Computed values

Compound, Space group, Functional, Result, experimental value
Co1 Cs3 I5, "Pnma, no. 62", HSE06, max. abs. magnetic moment per Co atom (within atomic spheres) 2.60 μB, -
CuTa2O6, Pmmm, HSE06, max. abs. magnetic moment per Cu atom (within atomic spheres) 0.75 μB, -
Cu2 F6 K2 Ni1, "C2/m, no. 12", HSE06, max. abs. magnetic moment per Ni atom (within atomic spheres) 1.76 μB, -
brownmillerite Sr2Mn2O5, "Ima2, no. 46", HSE06, max. abs. magnetic moment per Mn atom (within atomic spheres) 3.22 μB, "Sr2Mn2O5 (Pbam): ordered moment = 3.44 μB (for Mn, at 20 K, by neutron diffraction, on a powder)"
Ba2 Mn1 O6 Sb1, "I4/mmm, no. 139", HSE06, max. abs. magnetic moment per Mn atom (within atomic spheres) 3.36 μB, -
Bi1 Cl6 Co1 Tl1, "P312, no. 149", HSE06, max. abs. magnetic moment per Co atom (within atomic spheres) 2.70 μB, -
I6 Li1 Rb2 V1, "C2/m, no. 12", HSE06, max. abs. magnetic moment per V atom (within atomic spheres) 1.98 μB, -
Fr2 O8 Pt3, "C2/m, no. 12", HSE06, max. abs. magnetic moment per Pt atom (within atomic spheres) 0.25 μB; max. abs. magnetic moment per O atom (within atomic spheres) 0.22 μB, -
K1 Ni1 O8 Se2, "P-1, no. 2", HSE06, max. abs. magnetic moment per Ni atom (within atomic spheres) 0.95 μB, -
Cu1 Na4 O8 Pd3, "C2/m, no. 12", HSE06, max. abs. magnetic moment per Cu atom (within atomic spheres) 0.72 μB, -
Ce1 Se3 Yb1, "Cmcm, no. 63", HSE06, max. abs. magnetic moment per Ce atom (within atomic spheres) 0.98 μB; max. abs. magnetic moment per Yb atom (within atomic spheres) 0.96 μB, -
Co2 Mn3 Ni1 O24 P6, "P1, no. 1", HSE06, max. abs. magnetic moment per Co atom (within atomic spheres) 2.69 μB; max. abs. magnetic moment per Mn atom (within atomic spheres) 2.58 μB; max. abs. magnetic moment per Ni atom (within atomic spheres) 1.73 μB, -
Cu3 O12 Pd4 Y1, "Im-3, no. 204", HSE06, max. abs. magnetic moment per Cu atom (within atomic spheres) 0.70 μB; max. abs. magnetic moment per Pd atom (within atomic spheres) 0.23 μB, -
Ag2 Cr1 Fe1 O4, "P-3m1, no. 164", HSE06, max. abs. magnetic moment per Fe atom (within atomic spheres) 4.04 μB; max. abs. magnetic moment per Cr atom (within atomic spheres) 2.50 μB, -
Fe1 Gd1 O6 Te1, "P-31c, no. 163", HSE06, max. abs. magnetic moment per Gd atom (within atomic spheres) 6.89 μB; max. abs. magnetic moment per Fe atom (within atomic spheres) 4.06 μB, -
Rb3Ag2RhCl9, P-3m1, HSE06, max. abs. magnetic moment per Ag atom (within atomic spheres) 0.15 μB; max. abs. magnetic moment per Cl atom (within atomic spheres) 0.13 μB, -